First-principles data

crystal & space group & case & theory & remark & result & measured \\
\hline
Cs4TlI5 & I4 & - & DFT-HSE06 & - & calculated bandgap energy 4.29 eV & - \\
MnYbNaO₃ & Cmcm & - & DFT-HSE06 & - & calculated bandgap energy 2.60 eV & - \\
CsAg(NO3)2 & C2/m & electrons & r2SCAN + SOC & - & S (300 K, doping 1e+18 cm⁻³) -710 μV/K; S (300 K, doping 1e+19 cm⁻³) -512 μV/K; S (300 K, doping 1e+20 cm⁻³) -314 μV/K; S (300 K, doping 1e+21 cm⁻³) -122 μV/K & - \\
ZnMgCsCl₅ & C2/c & - & r2SCAN + SOC & - & r2SCAN Eg w/ SOC 5.06 eV & - \\
Ni₁₃Nd₃B₂ & P6/mmm & - & rev-vdW-DF2 & - & a-axis lattice constant 4.999 Å; cell parameter along the c axis 10.886 Å & a = 5.026, c = 10.959 Å (298 K) \\
Cu₂YCa₂ & P4/mbm & - & DFT-r2SCAN & metallic, and in good metals electrons carry most of the heat & B/G 2.14; longitudinal wave speed cL 4.28 km s⁻¹; transverse acoustic velocity 2.29 km s⁻¹; mean sound speed 2.56 km s⁻¹; θD 261 K; glass limit of κ_lat 0.58 W/(m·K) & - \\
NbMoRhPt & Pmmm & - & DFT-r2SCAN & - & Nb 4d orbital occupancy per atom 4.1; DOS-weighted average of E − EF over occupied Nb 4d states -2.80 eV; Mo 4d orbital occupancy per atom 5.2; DOS-weighted average of E − EF over occupied Mo 4d states -2.54 eV; Rh 4d orbital occupancy per atom 8.2; DOS-weighted average of E − EF over occupied Rh 4d states -3.07 eV & - \\
rhombohedral NaTmS₂(0001)/zircon-type TbPO₄(100) junction & - & - & r2SCAN+rVV10 & - & work of interfacial separation 0.36 J/m^2; minimum interfacial distance 2.32 Å; interface dipole Δ -0.63 eV & - \\
RhIrCa₂N₂ & Pmmm & - & DFT-HSE06 & - & minimum optical phonon frequency ω_min at the Γ point (imaginary modes negative) 76.31 1/cm & - \\
mullite-type Al₄Bi₂O₉ & - & - & DFT-r2SCAN & without LO-TO splitting & maximum zone-center phonon frequency (no LO-TO splitting) 927 1/cm & highest zone-centre phonon 922 cm⁻¹ (powder, FTIR absorption peak) \\
PbB₂ZrSO₅ & P1 & - & SevenNet-l3i5 (machine-learned potential) & - & polycrystalline transverse sound velocity 2.346 km s⁻¹; Debye temperature from elastic constants 319.4 K & - \\
GaIn₂AlO₆ & P6̄m2 & - & DFT-PBEsol & doubtful: two programs disagree under PBEsol & κl,avg (300 K) 20.21 W/(m·K); κ_lat ⊥ c at 300 K 21.62 W/(m·K); mean κ_lat of the monoisotopic crystal at T = 300 K 20.28 W/(m·K) & - \\
CuIn & P6/mmm & - & r2SCAN+D3(BJ)-ATM & - & E_form -0.04 eV per atom & - \\
BaSrTi2N4 & P4mm & - & HSE06 + SOC & - & a-axis Seebeck coefficient αa (undoped, T = 900 K) -500 μV/K & - \\
CrBa₃N₃ & Cmcm & - & MACE-MPA-0 (machine-learned potential) & - & minimum optical phonon frequency ω_min at the Γ point (imaginary modes negative) 40.50 1/cm & - \\
BiInAgCo & Pmn2₁ & [100] axis strained uniaxially by -1.5% & PBEsol+DMFT & - & long-time d-shell moment in the paramagnet (maximum over sites) 0.358 Bohr magnetons; largest instantaneous d-shell magnetic moment 1.411 Bohr magnetons; quasiparticle mass enhancement 1.554 & - \\
Mn2AlCr3Se8 & R-3m & - & DFT-r2SCAN & without scattering by spins & aa component of the lattice thermal conductivity tensor at 300 K (BTE with r2SCAN force constants) 9.83 W/(m·K); component of the lattice thermal conductivity tensor along b at 300 K (DFT-r2SCAN, BTE) 9.83 W/(m·K); phonon thermal conductivity along the c axis at 300 K from r2SCAN Boltzmann transport calculations 9.30 W/(m·K); r2SCAN-BTE orientationally averaged lattice thermal conductivity at 300 K in the isotopically pure limit 9.90 W/(m·K); max. principal κL (300 K, BTE, r2SCAN) 9.83 W/(m·K) & - \\
Ag₂CaGeTe₄ & I4̄2m & temperature: 900, bands: hse06, carriers: holes, doping: 19 & AMSET without the carriers' screening of phonons (r2SCAN's bands fitted to HSE06's, with spin-orbit coupling) & - & p-type Seebeck coefficient S (10¹⁹ cm⁻³, 900 K, AMSET) 461 μV/K; maximum p-type power factor at 900 K from AMSET 12.8 μW/(cm K²); AMSET best-axis power factor S²σ at optimal hole doping at 900 K 13.9 μW/(cm K²); ratio of the maximum p-type power factor along the best axis to the worst-axis power factor at the same carrier concentration (AMSET, 900 K) 1.3; dimensionless figure of merit at 900 K, optimized over hole concentration, for an assumed phonon thermal conductivity 0.83 & - \\
orthorhombic NiGe(011)/orthorhombic Ag₃PS₄(110) junction & - & - & r2SCAN+rVV10 & this method failed a lab check: work of separation & work of interfacial separation 0.984 J/m^2 & - \\
VFeMg₆O₈ & Cmmm & - & DFT-HSE06 & - & high-frequency dielectric constant 3.48; refr. index 1.86; Δn 0.018; reflectance in the transparent region below the gap 0.091; electronic polarizability volume 16.5 Å³ per formula unit & - \\
Laves phase Bi₂Cs & Fd3̄m & - & DFT-PBEsol & - & E_form -0.35 eV per atom & - \\
ScBe₂KF₈ & C2/m & - & DFT-HSE06 & - & calculated min. direct gap 8.43 eV; calculated Eg^SOC 8.43 eV & - \\
CoMgSrF₆ & P3̄1c & - & r2SCAN+U & - & √⟨u_c²⟩ of Sr at 298 K 0.082 Å; rms displacement of Sr perpendicular to c at 298 K 0.101 Å; √⟨u_c²⟩ of Mg at 298 K 0.105 Å; rms displacement of Mg perpendicular to c at 298 K 0.088 Å; √⟨u_c²⟩ of Co at 298 K 0.109 Å; rms displacement of Co perpendicular to c at 298 K 0.085 Å & - \\
rhombohedral BaNiF₆(112̄0)/tetragonal Cu₂CdSiTe₄(001) junction & - & - & r2SCAN+rVV10 & - & work of interfacial separation 0.765 J/m^2; minimum interfacial distance 1.97 Å; interface dipole Δ 2.40 eV & - \\